DFT results

Task: estimate the r²SCAN+rVV10 result for melt-quenched amorphous Si0.81P0.19O2.1 (remark: a learned potential made the glass).
Answer: phonon heat capacity C_v(500 K) in the harmonic approximation 0.964 J/(g K) and phonon heat capacity C_v(600 K) in the harmonic approximation 1.03 J/(g K)

Task: estimate the r2SCAN result for HfTaGe in I4/mmm.
Answer: formation energy per atom -0.6 eV per atom

Q: What does r2SCAN give for the Sc-Zr-Rh compound ScZr3Rh4 in Pmmm?
A: The zz component of the Sc electric-field-gradient tensor in its principal axis system is 0.95 ×10²¹ V/m², the η of the EFG at Sc is 0.48, the absolute value of the nuclear quadrupole coupling constant of scandium is 5.05 MHz and the highest Sc NQR frequency is 1.06 MHz.

Task: estimate the r²SCAN+rVV10 shifted to the HSE06 gap result for CsPbAsBr6 in P312.
Answer: static refractive index n(0) 2.04, ε_∞ 4.18, 589 nm refractive index 2.16, birefringence Δn at long wavelengths 0.036, Δn(589 nm) 0.048 and Abbe no. 12

Task: estimate the r2SCAN result for Ti2GaN (titanium gallium nitride) in R-3m ([1-100], [0001] shear strain component = +2.25%).
Answer: mean nearest-neighbour distance 2.238 Å, d_min(N–first shell) 2.070 Å and maximum first-shell bond length around nitrogen 2.083 Å

Task: estimate the HSE06 result for Ga on Lu's site in Lu5GaS9 in P-1 (site 2i at 0.04 0.19 0.46) (remark: further charges may be stable).
Answer: (2+/0) transition level above the valence band 0.90 eV, (2+/0) transition level below the conduction band 1.85 eV, (0/1−) acceptor level above the valence band 2.67 eV and (0/1−) acceptor level below the conduction band 0.09 eV

Q: What does r2SCAN give for the Ce-Zn-Pb compound Ce2Zn5Pb in Cmcm?
A: The Fermi-level density of states is 0.55 per eV per atom.

Task: estimate the r2SCAN result for the Zr-Co-Ni compound Zr6CoNi in I4/mmm.
Answer: absolute value of the nuclear quadrupole coupling constant of nickel 6.45 MHz and highest Ni NQR frequency 3.22 MHz

Task: estimate the r²SCAN with HSE06 band edges result for MoIr on c-BN(001) (remark: this method failed its lab check).
Answer: Schottky barrier height for electrons 3.78 eV and Schottky barrier height for holes 2.01 eV

Q: What does r2SCAN give for Sc6Zr2O (scandium zirconium oxide) in C2/m?
A: The formation energy per atom is -0.7 eV per atom.

Experiment gives C4H10O2SSn (Pnma) a volume of 10.96 Å³/atom (293 K, diffraction).
Task: estimate the r²SCAN+rVV10 result for C4H10O2SSn in Pnma.
Answer: mean atomic volume 11 Å³ per atom

Q: What does r2SCAN give for NaHgRhF6 in P-31c?
A: The Bader partial charge averaged over Na sites is 0.90 e, the Bader partial charge averaged over Hg sites is 1.39 e, the Bader partial charge averaged over Rh sites is 1.68 e and the Bader partial charge averaged over F sites is -0.66 e.

Task: estimate the r²SCAN+rVV10 result for Cu2InTe2S in Cc.
Answer: Fermi-level DOS including spin-orbit effects 0.49 per eV per atom

Q: What does r2SCAN give for the Na-Ag-Zn compound Na2Ag3Zn in R-3m?
A: The ρλ along the worst axis is 20.2 ×10⁻¹⁶ Ω m².

Task: estimate the r²SCAN+rVV10 result for SnSb4Te7 in P-3m1.
Answer: mean atomic volume 33 Å³ per atom

Q: What does r2SCAN give for NbRuCo4 in F-43m?
A: The net spin moment is 1.2 μB/atom.

Q: What does r2SCAN give for AlHf4S8 (aluminum hafnium sulfide) in F-43m?
A: The unscreened Drude plasma frequency ħω_p is 2.28 eV, the lowest plasmon excitation energy is 20.24 eV, the total solar absorptance of an opaque surface is 71 %, the visible light transmittance of a 10 nm film is 83 % and the average interband contribution to Im(ε) in the 800–2500 nm range is 8.4.

Q: What does r2SCAN give for BaPtSnSi2 (barium platinum tin silicide) in I4mm?
A: The occupation n_5p per Ba atom is 5.9, the barycentre of the filled part of the Ba 5p band referenced to the Fermi energy is -13.48 eV, the occupation n_5d per Pt atom is 9.0, the barycentre of the filled part of the Pt 5d band referenced to the Fermi energy is -3.99 eV, the occupation n_5s per Sn atom is 1.5 and the barycentre of the filled part of the Sn 5s band referenced to the Fermi energy is -7.43 eV.

Q: What does r²SCAN+rVV10 give for Cs3CuBr5 (cesium copper bromide) in Ibam?
A: The formation energy per atom is -1.5 eV per atom.

Q: What does r2SCAN give for UCo4B (uranium cobalt boride) in P6/mmm?
A: The net spin moment is 0.2 μB/atom.

Q: What does PBEsol give for Ce2NiGe in P21/m?
A: The calculated band gap is 0.0 eV.

Task: estimate the r²SCAN + spin-orbit coupling result for SrInAlS4 in Cmcm.
Answer: r2SCAN band gap with spin-orbit coupling 1.97 eV

Q: What does r2SCAN give for K2VO2(PO4) in P21/c?
A: The bulk modulus K is 24 GPa.

Q: What does r²SCAN+rVV10 give for RbNaAgP in P21/m?
A: The average QTAIM atomic volume of Rb is 29.2 Å3, the average QTAIM atomic volume of Na is 11.4 Å3, the average QTAIM atomic volume of Ag is 28.1 Å3 and the average QTAIM atomic volume of P is 40.3 Å3.